We ran r²SCAN on ScTiNbO₆ (space group P4₂nm) and found that its cell volume per atom is 11.3 Å³/atom.
As measured, CsCl (Fm-3m) has a volume of 43.24 Å³/atom (diffraction). When rock-salt CsCl (space group Fm-3m) is calculated with r²SCAN, the cell volume per atom is 42.7 Å³/atom.